DFT results

Au3 Na3 Sb2 (space group R3̄m, rhombohedral) | r2SCAN+rVV10 | density: 7.65 g/cc | cohesive energy Ec: 2.94 eV/atom | total DOS at the Fermi energy: 0.02 per eV per atom
SrGaSiH (space group P3m1) | DFT-r2SCAN | ΔEf: -0.51 eV/atom
3R-WS₂, free-standing 2D crystal, 3 layers | PBE+D3(BJ) | cleaving energy: 0.58 J m-2
Hg3O (space group P-1) | r2SCAN+rVV10 | ΔEf: -0.18 eV/atom
F5 Ni1 Rb2 (space group P4/mmm, tetragonal) | r2SCAN+U | average volume per atom: 18.0 Å^3/atom
Al1 N3 Sc1 Y1 (space group P3m1, trigonal) | r2SCAN+rVV10 | average volume per atom: 11.4 Å^3/atom
S2 Sb2 Se1 (space group P2₁/m, monoclinic) | DFT-PBEsol | high-frequency dielectric constant: 16.39 | lowest zone-centre optical mode frequency: 44 cm⁻¹ | highest Γ-point phonon frequency including LO–TO splitting: 304 cm⁻¹ | average frequency ω_avg of the polar lattice vibrations: 66 cm⁻¹
sphalerite ZnTe, -1% biaxial strain in the (110) plane | RPBE | CBM effective mass: 0.10 m_e [experiment: unstrained ZnTe (F-43m): electron mass 0.13 m_e]